First-principles data

AlKH4 in #15; HSE06; formation energy -0.2 eV per atom; vs experiment: AlKH4 (Pnma): formation enthalpy -183.7 kJ/mol (single crystal, 298 K)
InCsAs in #129; r2SCAN+rVV10; density 5.21 g/cm³; cohesive energy 2.63 eV/atom; states at Fermi level 0.323 per eV per atom
CsAu3Se2 in P-3m1; PBEsol; bulk modulus 13 GPa
Ru3TaTi2 in #123; r2SCAN (remark: doubtful); density of states within about 0.2 eV of the Fermi level 0.492 states/eV per atom
Ba2CsCl5 in #140; HSE06; theoretical band gap 6.2 eV
AlNaTe2 in #33; r2SCAN+rVV10; shear modulus 10.9 GPa; Young's modulus 27.4 GPa
CdLaAsO in #129; r2SCAN; density 6.83 g/cm³; energy above competing phases -83 meV/atom; cohesive energy 4.70 eV/atom
NbAs in P63/mmc; PBEsol; lowest optical phonon at the zone centre (negative if imaginary) 156.1 cm⁻¹
OsCaSi3 in #107; r2SCAN; volume 17 Å³ per atom
IrPS in #198; PBE; theoretical least direct gap 2.30 eV
ThRu3Si2 in P6/mmm; r2SCAN; share of sunlight that a flat surface absorbs 41 %; plasmonic quality −ε1/ε2 at 633 nm 0.00; reflectance at 633 nm 55 %; transmittance of daylight through a film 10 nm thick 24 %; contrast of the reflectance between polarisations at 633 nm 18 points; mean ε2 of the transitions between bands from 800 to 2500 nm 32.0
Al2GaP3 in #119, (100) facet, 7.8 Å thick layer; PBE; surface electron affinity 4.3 eV
Sr2GaSbO6 in P4/mbm, neutral O vacancy (next to 1 Ga and 1 Sb), 40-atom cell; PBEsol; mean outward shift of the defect site's first shell of neighbours 0.010 Å; largest shift of a host atom 0.159 Å
Al8ZnAs9 in #44, (136) facet; r2SCAN; surface energy 0.8 J/m²
Rb2P2S6 in Immm; HSEsol; volume 27 Å³ per atom
InTe in Fm-3m; r2SCAN with the coupling to phonons; Sommerfeld coefficient γ in r2SCAN 3.70 mJ/(mol K²)
MoTlLiO4 in #173; r2SCAN; magnetic moment 0.0 μB per atom
TaGeAs in #129; r2SCAN; formation energy -0.4 eV per atom
AlAgTi in #107; MACE-MPA-0 (machine-learned potential); lowest optical phonon at the zone centre (negative if imaginary) 123.9 cm⁻¹
SnZnRb2S4 in #82; r2SCAN; bulk modulus 29 GPa
NiS2 in #61; PBE; volume 19 Å³ per atom; vs experiment: NiS2 (Pa-3): volume 15.33 Å³/atom (diffraction)
Cu2RaS2 in #69; r2SCAN; density 6.05 g/cm³; energy above competing phases 73 meV/atom; cohesive energy 4.05 eV/atom
ScNiLiS3 in #182; r2SCAN+rVV10; volume 16 Å³ per atom
Y2EuO4 in #227; r2SCAN; density 5.67 g/cm³; energy above competing phases 25 meV/atom; cohesive energy 6.72 eV/atom
V2Li7O2Br9 in #71; r2SCAN+U+rVV10; density 3.88 g/cm³; energy above competing phases 27 meV/atom
TbSF in #129; PBE (remark: 4f levels left out); theoretical least direct gap 1.28 eV
B2 AlOs, (110) facet; PBE; work function 4.9 eV
NbSSe in #160, 2D sheet, 3L; vdW-DF-cx; density of states within about 0.2 eV of the Fermi level 0.912 states/eV per atom
Al2SbP in #160; PBEsol; elastic constant C33 131.8 GPa; elastic constant C44 30.63 GPa
CsHBr2 in #71; PBE0; theoretical least direct gap 6.29 eV; density 3.02 g/cm³
Zr10Sn3Si3 in P-62m; r2SCAN; formation energy -0.7 eV per atom
SnSc5S4 in #166; PBE; magnetic moment 0.0 μB per atom